First-principles data

| crystal | symmetry | case | theory | remark | result | experiment |
|---|---|---|---|---|---|---|
| orthorhombic Al6P2As3Sb | Pmm2, No. 25 | neutral aluminum vacancy (site 2 of 6), 24-atom cell | GGA-PBEsol | doubtful: the moment doesn't fit the electron count, so bands are partly filled on this k-mesh | net spin moment of the cell 0.624 μB; largest spin moment on one atom 0.078 μB | - |
| rhombohedral TaNb2CrN4 | R3m, No. 160 | - | PET-OMat-S (machine-learned potential) | - | shear modulus (Hill average) 92.24 GPa; Young's modulus (Hill average) 248.1 GPa; elastic constant C11 403.0 GPa; elastic constant C12 237.3 GPa; elastic constant C13 193.4 GPa; elastic constant C33 355.2 GPa | - |
| monoclinic AuBi3 | P21/m, No. 11 | - | r2SCAN+rVV10 | - | elastic constant (C11) 54.4 GPa; elastic constant (C12) 43.2 GPa; elastic constant (C13) 48.2 GPa; elastic constant (C22) 74.9 GPa; elastic constant (C23) 49.0 GPa; elastic constant (C33) 65.4 GPa | - |
| CsTlSn2S3 | C2 | - | DD-r2SCANH with spin-orbit coupling | - | theoretical band gap 2.22 eV | - |
| tetragonal Eu2SiO3Cl2 | I4/m, No. 87 | - | r²SCAN | - | energy of formation -3.06 eV/atom | - |
| rhombohedral YInTeS | R3m, No. 160 | - | r2SCAN+rVV10 and r2SCAN | - | largest shear thickness coupling k2 6.2 %; largest clamped film e31f 0.86 C/m²; largest harvesting figure 3.3 GPa | - |
| tetragonal CaNiGe | P4/nmm, No. 129 | - | r²SCAN | - | resistivity rise at 300 K 0.35 % per K; resistivity at 77 K 6.4 μΩ cm; resistivity of 8nm wire along best of three axes at 300 K 37 μΩ cm; current weighted mean free path at 300 K 4.2 nm; Drude lifetime at 300 K 7.9 fs; electronic thermal conductivity by Wiedemann Franz at 300 K 21 W/(m K) | - |
| orthorhombic SrFe3(PO4)3 | Imma, No. 74 | - | r2SCAN+U | - | rms displacement at 298 K (Sr, a) 0.096 Å; rms displacement at 298 K (Sr, b) 0.105 Å; rms displacement at 298 K (Sr, c) 0.075 Å; rms displacement at 298 K (Fe, a) 0.071 Å; rms displacement at 298 K (Fe, b) 0.072 Å; rms displacement at 298 K (Fe, c) 0.079 Å | - |
| beta-Ba2TiO4 | - | substitutional carbon on the oxygen site, site 4e at 0.14 0.68 0.64 | HSE | further charges may be stable | transition level above valence band (+4/+1) 2.87 eV; transition level below conduction band (+4/+1) 2.89 eV; transition level above valence band (+1/-1) 3.36 eV; transition level below conduction band (+1/-1) 2.41 eV; transition level above valence band (-1/-2) 3.99 eV; transition level below conduction band (-1/-2) 1.77 eV | - |
| Ba6In5N | R-3c | (10-14) surface | r²SCAN | on (10−14), N next to Ba, H to Ba and In | barrier to splitting adsorbed NH3 in r2SCAN 0.71 eV; barrier to splitting gaseous NH3 in r2SCAN 0.02 eV; energy of NH3's fragments side by side in r2SCAN -1.56 eV; transition-state energy for splitting NH3 in r2SCAN 0.02 eV | - |
| tetragonal CuIn3P2S2 | P-4m2, No. 115 | - | HSE | - | volume 23.6 Å³/atom | - |
| trigonal HgAsP | P3m1, No. 156 | (11-20) surface plane, 5.2 Å film | HSE | doubtful: this k-mesh is coarse for a metal | surface ionization energy 4.89 eV | - |
| orthorhombic As2S3 | Pmn21, No. 31 | - | r2SCAN+D3(BJ) | - | volume 26.3 Å³/atom | As2S3 (P21/c): volume 23.14 Å³/atom (diffraction) |
| orthorhombic MgZn4Se4Te | Imm2, No. 44 | -3.6% biaxial strain in the (001) plane, other dimensions held | r²SCAN | - | mean electron mass 0.15 m_e | - |
| trigonal SrCa(OH)2Br2 | P3m1, No. 156 | - | r²SCAN | - | distance to the next valence band 0.00 eV | - |
| melt-quenched amorphous Hf0.67Ga0.27Zr0.06O1.865 | - | - | r2SCAN+rVV10 | a learned potential made the glass | density 8.19 g/cm³ | - |
| rock-salt InN | - | - | r²SCAN | - | bulk modulus 186 GPa | bulk modulus 163 GPa (rock-salt, high-pressure phase, zero-pressure value, energy-dispersive XRD) |
| hexagonal V3SiS6 | P63/mcm, No. 193 | - | r²SCAN | - | shear modulus 59.4 GPa; Young's modulus 138 GPa; Poisson ratio 0.16; density 3.78 g/cm³; hydrostatic bulk modulus 68.7 GPa; universal anisotropy index 0.07 | - |
| NiPdPtCu | I-4m2 | - | r²SCAN | - | nearest neighbours (Ni–Pd) 2.61 Å; nearest neighbours (Ni–Pt) 2.61 Å; nearest neighbours (Pd–Cu) 2.61 Å | - |
| orthorhombic CuNiCoS4 | Imma, No. 74 | - | HSE | - | theoretical band gap 0.00 eV | - |
| Ta4CoP | P4/mcc | - | PBEsol+DMFT | - | largest lasting moment of a d shell in the paramagnet 0.086 μB; largest instantaneous moment of a d shell 1.448 μB | - |
| monoclinic TlAgZn2Cl6 | C2/c, No. 15 | - | r2SCAN+rVV10 | - | mean Bader basin volume (Tl) 30.9 Å³; mean Bader basin volume (Ag) 21.8 Å³; mean Bader basin volume (Zn) 12.6 Å³; mean Bader basin volume (Cl) 31.0 Å³ | - |
| triclinic RbCuAuBr6 | P1, No. 1 | - | r2SCAN+U+rVV10 | - | field gradient Vzz (Rb) 3.20 ×10²¹ V/m²; field gradient's asymmetry (Rb) 0.65; quadrupole coupling size (Rb) 10.3 MHz; highest NQR line (Rb) 5.52 MHz; field gradient Vzz (Cu) -8.60 ×10²¹ V/m²; field gradient's asymmetry (Cu) 0.24 | - |
| Sr2Cu2ZnO2S2 | I4/mmm | - | r²SCAN | - | rms displacement along one axis at 0 K (Sr) 0.040 Å; rms displacement along one axis at 0 K (Cu) 0.059 Å; rms displacement along one axis at 0 K (Zn) 0.045 Å; rms displacement along one axis at 0 K (O) 0.060 Å; rms displacement along one axis at 0 K (S) 0.053 Å | - |
| InS | I4/mmm | (211) surface, ending in S over In, from the bulk band edges | r²SCAN | - | surface electron affinity 4.44 eV | - |
| FeRh4Pt | P4/mmm | - | r²SCAN | - | log moment slope with log volume 1.15; hydrostatic bulk modulus 251 GPa | - |
| triclinic MgBeSnPbP2As2 | P1, No. 1 | - | r²SCAN | - | energy of formation -0.25 eV/atom | - |
| tetragonal Nb3Be2 | P4/mbm, No. 127 | - | r²SCAN | - | bulk modulus 170 GPa | - |
| tetragonal FeTaNbO6 | P42nm, No. 102 | - | r2SCAN+U | - | mean spins with what they induce (Fe) 4 μB | - |
| I4/mmm In(110) on P6422 TaSi2(10-10), fit 2 | - | - | r2SCAN+rVV10 | - | work of separation 2.06 J/m²; shortest distance across 2.86 Å; contact potential 0.0920 eV | - |
| 6H-perovskite LiBa3Ir2O9 | - | - | HSE | - | theoretical band gap 0.31 eV | - |
| bilayer with bismuth oxychloride on top of MoSi2N4 | - | - | r2SCAN+rVV10 with HSE06 band edges | this method failed a lab check: barrier for holes | hole barrier from the lower sheet into the upper 2.25 eV | - |